| Crystal | Space group | observed | Method | Volume [Å³ per atom] |
|---|---|---|---|---|
| Tl3TaS4 | I-42d | Tl3TaS4 (I-43m): volume 28.20 Å³/atom (diffraction) | DFT (r2SCAN) | 30.2 |